DFT results

HSE gives Ba5Ta4O15 (P-3m1) an ε(0) of 43.0. When it is measured, the static permittivity is 28 (powder, microwave resonator). GGA-PBEsol predicts that orthorhombic KRbBr$_{2}$F$_{2}$ (Cmcm, No. 63) (ε$_{biax}$ = +3% in the (100) plane) has an ε(0) of 14.2.